First-principles data

hexagonal NH4Ti(C2O4)2·2H2O in P6422, No. 181 by r²SCAN+U+rVV10 → pressure coefficient of the band gap dE_g/dP -99.5 meV/GPa, calculated V(dE_g/dV) 4.81 eV, hydrostatic bulk modulus 48.4 GPa
cubic perovskite LaCuO3 by r2SCAN meta-GGA → pressure coefficient of the band gap dE_g/dP 4.0 meV/GPa, calculated V(dE_g/dV) -0.78 eV, calculated derivative of the smallest direct gap with respect to ln V -0.68 eV, d ln M/d ln V 0.16, hydrostatic bulk modulus 194 GPa
orthorhombic ordered Rb2AgSb0.5P0.5 in Amm2, No. 38 by r²SCAN+rVV10 → pressure coefficient of the band gap dE_g/dP -34.3 meV/GPa, calculated V(dE_g/dV) 0.70 eV, calculated derivative of the smallest direct gap with respect to ln V 0.70 eV, hydrostatic bulk modulus 20.4 GPa
orthorhombic AgGaS2 by r2SCAN meta-GGA → pressure coefficient of the band gap dE_g/dP 45.7 meV/GPa, calculated V(dE_g/dV) -3.08 eV, calculated derivative of the smallest direct gap with respect to ln V -3.08 eV, hydrostatic bulk modulus 67.2 GPa [experimental value: AgGaS2 (I-42d): bulk modulus = 72.2 GPa (average of published measurements)]
triclinic AsTeS2 in P1, No. 1 by r²SCAN+rVV10 → pressure coefficient of the band gap dE_g/dP -475 meV/GPa, calculated V(dE_g/dV) 3.74 eV, calculated derivative of the smallest direct gap with respect to ln V 5.46 eV, hydrostatic bulk modulus 7.9 GPa
tetragonal silver manganese fluoride (Ag2MnF6) in P42/mnm, No. 136 by r²SCAN+U → pressure coefficient of the band gap dE_g/dP -48.1 meV/GPa, calculated V(dE_g/dV) 2.69 eV, calculated derivative of the smallest direct gap with respect to ln V 2.88 eV, d ln M/d ln V -0.29, hydrostatic bulk modulus 55.9 GPa
orthorhombic gadolinium molybdenum oxide (Gd3MoO7) in Pnma, No. 62 by r²SCAN+U → pressure coefficient of the band gap dE_g/dP 2.5 meV/GPa, calculated V(dE_g/dV) -0.33 eV, d ln M/d ln V 0.03, hydrostatic bulk modulus 133 GPa
orthorhombic potassium barium vanadium oxide (KBaVO4) in Pnma, No. 62 by r2SCAN meta-GGA → pressure coefficient of the band gap dE_g/dP 10.2 meV/GPa, calculated V(dE_g/dV) -0.53 eV, calculated derivative of the smallest direct gap with respect to ln V -0.71 eV, hydrostatic bulk modulus 52.2 GPa
trigonal ordered Rb0.5Na0.5ZnSb in P-3m1, No. 164 by r²SCAN+rVV10 → pressure coefficient of the band gap dE_g/dP 19.4 meV/GPa, calculated V(dE_g/dV) -0.47 eV, calculated derivative of the smallest direct gap with respect to ln V -0.51 eV, hydrostatic bulk modulus 24.2 GPa
hexagonal gold aluminum sulfide (AuAlS2) in P63/mmc, No. 194 by r2SCAN meta-GGA → pressure coefficient of the band gap dE_g/dP -34.1 meV/GPa, calculated V(dE_g/dV) 2.66 eV, calculated derivative of the smallest direct gap with respect to ln V 1.27 eV, hydrostatic bulk modulus 78.2 GPa
tetragonal calcium cobalt arsenide (CaCoAs) in P4/nmm, No. 129 by r2SCAN meta-GGA → pressure coefficient of the band gap dE_g/dP -14.3 meV/GPa, calculated V(dE_g/dV) 0.93 eV, calculated derivative of the smallest direct gap with respect to ln V 0.87 eV, d ln M/d ln V 0.47, hydrostatic bulk modulus 64.9 GPa
orthorhombic CsPbBr3 in Pnma, No. 62 by r²SCAN+rVV10 → pressure coefficient of the band gap dE_g/dP -52.9 meV/GPa, calculated V(dE_g/dV) 0.96 eV, calculated derivative of the smallest direct gap with respect to ln V 0.96 eV, hydrostatic bulk modulus 18.2 GPa [experimental value: bulk modulus = 15.5 GPa]
monoclinic strontium chromium tin oxide (Sr3CrSn2O9) in C2/m, No. 12 by r²SCAN+U → pressure coefficient of the band gap dE_g/dP 4.0 meV/GPa, calculated V(dE_g/dV) -0.68 eV, calculated derivative of the smallest direct gap with respect to ln V -0.70 eV, d ln M/d ln V 0.47, hydrostatic bulk modulus 171 GPa
orthorhombic potassium silver phosphide (K2AgP) in Cmcm, No. 63 by r²SCAN+rVV10 → pressure coefficient of the band gap dE_g/dP 3.6 meV/GPa, calculated V(dE_g/dV) -0.10 eV, calculated derivative of the smallest direct gap with respect to ln V 0.49 eV, hydrostatic bulk modulus 27.2 GPa
CsRbTl2Br8 in I-4 by r²SCAN+rVV10 → pressure coefficient of the band gap dE_g/dP -21.0 meV/GPa, calculated V(dE_g/dV) 0.27 eV, calculated derivative of the smallest direct gap with respect to ln V 0.27 eV, hydrostatic bulk modulus 12.7 GPa
monoclinic Ag4Ni3Sb2O10 in C2/m, No. 12 by r²SCAN+U → pressure coefficient of the band gap dE_g/dP 12.1 meV/GPa, calculated V(dE_g/dV) -1.47 eV, calculated derivative of the smallest direct gap with respect to ln V -1.47 eV, d ln M/d ln V 0.01, hydrostatic bulk modulus 122 GPa